Calculations on Mg2STe (space group I-42d, No. 122) with DFT (LDA) yield a volume of 27.1 Å³ per atom.
With r2SCAN + spin-orbit coupling, we obtain for hole carriers in C40 chromium disilicide (remark: The undoped crystal's own electrons and holes change the coefficient by 10 μV/K or more up to 10¹⁹ per cm³ at 600 K and up to 10²⁰ at 900 K, and the second set's often at heavier doping and lower temperature too. Those values hang on the gap, and on giving electrons and holes the same relaxation time. HSE06 gives these bands a gap of 1.37 eV) a highest power factor over relaxation time (300 K) of 16 ×10¹⁰ W/(m K² s), a highest power factor over relaxation time (600 K) of 45 ×10¹⁰ W/(m K² s) and a highest power factor over relaxation time (900 K) of 63 ×10¹⁰ W/(m K² s).
Calculations on In2SeCl4 (space group I4/mmm, No. 139) with DFT-r2SCAN yield a hole mass (harmonic mean over directions) of 0.492 m_e.
With DFT-r2SCAN, we obtain for YSc2HfP4 (space group P2/m, No. 10) a mean Bader charge (Y) of 1.79 e, a mean Bader charge (Sc) of 1.69 e, a mean Bader charge (Hf) of 1.92 e and a mean Bader charge (P) of -1.77 e.
Calculations on Mg2SnPbS2Se2 (space group Cm, No. 8) with DFT-PBEsol yield a volume of 22.5 Å³ per atom.
Calculations on corundum-type indium oxide (-1.5% biaxial strain parallel to (11-20)) with DFT-r2SCAN yield a lowest optical phonon at the zone centre (negative if imaginary) of 130.0 cm⁻¹, a mean electronic relative permittivity of 4.435 and a long-wavelength refractive index (mean over directions) of 2.106. Experimentally, unstrained In2O3 (Ia-3) has an electronic permittivity of 4.08 (single crystal) and a refractive index of 2.093 (at 589.3 nm, minimum-deviation prism).
With DFT-r2SCAN, we obtain for Y6Ag16Al7 (space group Fm-3m, No. 225) an electrons outside the atoms per formula unit of 0.03.
Calculations on amorphous B40Ti10W50 with DFT-r2SCAN (remark: a learned potential made the glass; this method failed its lab check) yield a total thermal conductivity (100 K) of 1.74 W/(m K), a total thermal conductivity (150 K) of 2.48 W/(m K), a total thermal conductivity (200 K) of 3.19 W/(m K), a total thermal conductivity (250 K) of 3.88 W/(m K), a total thermal conductivity (400 K) of 5.93 W/(m K) and a total thermal conductivity (500 K) of 7.32 W/(m K).
With DFT-r2SCAN, we obtain for Sc6As3PS2 (space group C2/m, No. 12) a permittivity at 633 nm (ε1) of 7.5 and a permittivity at 633 nm (ε2) of 7.6.
With DFT-r2SCAN, we obtain for Ta2Ru3Co3 (space group P4mm, No. 99) a lattice constant a of 3.755 Å and a lattice constant c of 7.462 Å.
With DFT-HSE06, we obtain for a Li antisite on the Al site (LiAl) in half-Heusler LiAlGe a transition level above valence band (0/-1) of 0.02 eV, a transition level below conduction band (0/-1) of 0.40 eV, a transition level above valence band (-1/-2) of 0.08 eV and a transition level below conduction band (-1/-2) of 0.34 eV.
With DFT-r2SCAN, we obtain for LaGa2Al (space group Amm2, No. 38) a shear modulus of 44.7 GPa, a Young's modulus of 110 GPa, a Poisson ratio of 0.23, a density of 5.81 g/cm³, a hydrostatic bulk modulus of 67.9 GPa and a universal anisotropy index of 0.54.
With DFT-PBEsol, we obtain for Cs2SCl6 (space group Fm-3m) (remark: without LO-TO splitting) a highest zone-center phonon of 345 cm⁻¹.
With DFT-PBEsol, we obtain for sinoite (disilicon dinitride oxide) (-0.8% biaxial strain parallel to (100)) a volume of 11.8 Å³ per atom. As measured, unstrained Si2N2O (Cmc21) has a volume of 11.76 Å³/atom (diffraction).
With r2SCAN+U+rVV10, we obtain for NaV3Cl8 (space group R-3m, No. 166) a formation energy of -1.65 eV per atom.
With r2SCAN+U, we obtain for TlFeOsO6 (space group P312, No. 149) a states at Fermi level with spin-orbit coupling of 0.33 per eV per atom.
Calculations on BaLa5Se8 (space group I-4, No. 82) with DFT-r2SCAN yield a density of states within about 0.4 eV of the Fermi level of 0.676 states/eV per atom, a shear modulus (Hill average) of 29.02 GPa, a Young's modulus (Hill average) of 75.11 GPa, an elastic constant C11 of 107.1 GPa, an elastic constant C12 of 38.37 GPa and an elastic constant C13 of 36.41 GPa.
Calculations on RbTl3I4 (space group Cmmm, No. 65) with DFT-HSE06 yield a calculated least direct gap of 2.93 eV, a calculated band gap with spin-orbit coupling of 2.44 eV and a calculated least direct gap with spin-orbit coupling of 2.44 eV.
With DFT-r2SCAN, we obtain for Cu3NbSe2S2 (space group Cmm2, No. 35) an elastic constant (C11) of 82.4 GPa, an elastic constant (C12) of 32.5 GPa, an elastic constant (C13) of 16.1 GPa, an elastic constant (C22) of 71.1 GPa, an elastic constant (C23) of 15.5 GPa and an elastic constant (C33) of 90.8 GPa.
Calculations on Zr2FePdSb2 (space group I-42d, No. 122) with r2SCAN + spin-orbit coupling (remark: The undoped crystal's own electrons and holes change the coefficient by 10 μV/K or more up to 10¹⁸ per cm³ at 600 K and up to 10¹⁹ at 900 K, and the second set's often at heavier doping and lower temperature too. Those values, of which some even have their sign reversed, hang on the gap, and on giving electrons and holes the same relaxation time. HSE06 gives these bands a gap of 1.12 eV) yield a undoped conductivity over relaxation time (a, 600 K) of 0.0042 ×10¹⁸ per Ω m s, a undoped conductivity over relaxation time (a, 900 K) of 0.12 ×10¹⁸ per Ω m s, a undoped conductivity over relaxation time (c, 600 K) of 0.0017 ×10¹⁸ per Ω m s and a undoped conductivity over relaxation time (c, 900 K) of 0.045 ×10¹⁸ per Ω m s.
With r2SCAN+rVV10, we obtain for amorphous Se76Sb17Ga7 (remark: a learned potential made the glass; this method failed its lab check; its conductivities tend to be low) a Allen-Feldman thermal conductivity (600 K) of 0.149 W/(m K).
Calculations on Pd3Au2In2 (space group R-3m, No. 166) with DFT-r2SCAN yield an interband ε2 (3 eV) of 9.9 and an interband ε2 (5 eV) of 5.0.
Calculations on a rhombohedral Bi2Te3(0001)/orthorhombic MoO3(100) junction with r2SCAN+rVV10 with HSE06 band edges yield a valence offset (film less substrate) of 2.84 eV.
Calculations on half-Heusler YNiBi (biaxially strained by +2% in the (001) plane, cell otherwise fixed) with DFT-r2SCAN (remark: without LO-TO splitting) yield a highest zone-center phonon of 172 cm⁻¹.